DFT results

compound  symmetry  system  measured  theory  remark  result
alpha2-ZnAu$_3$  -  -  -  r2SCAN+rVV10  -  ρ$_{calc}$ 16.67 g/cm³; decomposition energy (negative if stable) -20 meV per atom; cohesion energy 3.43 eV atom⁻¹; N(E$_F$) 0.19 per eV per atom
AcTe3S  P4/nmm  -  -  r2SCAN+rVV10  -  width of the photon-energy interval showing hyperbolic behaviour 2.92 eV; metric chroma (C*) 6; lightness index L* 83; CIE a* -1; yellowness (b*) 6; lowest plasma energy E$_p$ over electric-field directions 0.10 eV
SrAgO2  P3112  -  -  r2SCAN  -  magnetic moment per atom 0.00 μ_B/atom
B3 beryllium selenide  -  P = 3 GPa  BeSe (F-43m) at ambient pressure: band gap 4.0 eV  GW (G0W0 from PBE)  -  computed bandgap energy 3.66 eV
lanthanum ditelluride  P4/nmm, #129  -  -  r2SCAN+rVV10  -  magnetic moment per atom 0.00 μ_B/atom
L12 Pt$_3$Ag  -  -  -  WC+SOC  -  electronic density of states near the Fermi level (within about 0.4 eV) 0.912 states/eV per atom
Al2ScInN4  R-3m  -  -  PBEsol  -  direction-averaged hole mass m$_h$ (harmonic mean) 0.689 m_0; isotropic shear modulus μ (Hill approximation) 147.9 GPa; VRH-averaged elastic modulus E 363.6 GPa; elastic constant C$_{11}$ 442.5 GPa; elastic constant C$_{12}$ 130.2 GPa
tetragonal YAcNb$_2$O$_8$  I$\bar{4}$  -  -  r2SCAN+rVV10  -  computed bandgap energy 4.41 eV
AlInS$_3$  Cm, #8  -  -  PBE+D3(BJ)  -  direction-averaged hole mass m$_h$ (harmonic mean) 0.795 m_0
Mo$_2$KO$_6$  Fm$\bar{3}$m, #225  -  -  r2SCAN  -  heat of formation -2.15 eV atom⁻¹
Bi$_2$GaCa$_6$  P$\bar{6}$2m, #189  -  -  r2SCAN+rVV10  -  largest atom-resolved magnetic moment 0.07 Bohr magnetons; spontaneous magnetization 0.04 T; absolute value of the spin polarization at E$_F$ 99 %; min(E$_{non}$-FM) − E$_{FM}$ 13.3 meV per magnetic atom
CdZnTe$_2$  P3m1, #156  (4,4) superlattice  -  GLLB-SC  -  direction-averaged hole mass m$_h$ (harmonic mean) 0.274 m_0
rock-salt barium selenide  -  -  -  PBEsol  -  direction-averaged hole mass m$_h$ (harmonic mean) 0.448 m_0; isotropic shear modulus μ (Hill approximation) 22.82 GPa; VRH-averaged elastic modulus E 57.62 GPa; elastic constant C$_{11}$ 93.86 GPa; elastic constant C$_{12}$ 13.73 GPa; elastic constant C$_{44}$ 15.36 GPa
sodium manganese trifluoride  Pnma, #62  -  -  r2SCAN+U+rVV10  -  largest atom-resolved magnetic moment 4.23 Bohr magnetons; spontaneous magnetization 0.00 T; min(E$_{non}$-FM) − E$_{FM}$ -24 meV per magnetic atom
InGaN2  P3m1  -1% biaxial strain in the (0001) plane  In0.5Ga0.5N (alloy, wurtzite, P63mc): band gap 1.75 eV (film, 295 K, optical absorption)  HSE06@PBE  -  computed bandgap energy 1.37 eV
Zr5Os  C2/m  -  -  PBEsol with the coupling to phonons  -  Sommerfeld coefficient 32.91 mJ/(mol K²)
CsNa5As2  Immm  -  -  r2SCAN+rVV10  -  magnetic moment per atom 0.00 μ_B/atom
ThZrF8  P-42m  -  -  HSE06  -  computed bandgap energy 7.88 eV
ZnMg$_3$O$_4$  Pm$\bar{3}$m, #221  -  -  r2SCAN  -  mean atomic volume 9.4 A^3/atom
half-Heusler PdLuSb  -  -  -  LDA  -  mean atomic volume 21.5 A^3/atom
wurtzite indium nitride  -  +3.6% isotropic strain within the (0001) plane  unstrained InN (P63mc): Debye temperature 660 K (calorimetric, fit over narrow temperature range, heat capacity Debye fit)  PBEsol  -  Debye temperature from elastic wave velocities 372.8 K
platinum difluoride  Immm, #71  -  -  r2SCAN+rVV10  -  ρ$_{calc}$ 10.29 g/cm³; decomposition energy (negative if stable) 144 meV per atom; cohesion energy 3.70 eV atom⁻¹; N(E$_F$) 0.20 per eV per atom
antimony selenide  Pnma, #62  two-dimensional structure, 1-layer slab  -  PET-OMAD-S+D3(BJ) (machine-learned potential)  -  cleavage energy 0.90 J m-2
EuB4O6F2  P-3  -  -  r2SCAN  the magnetic order is undecided  magnetic moment per atom 0.54 μ_B/atom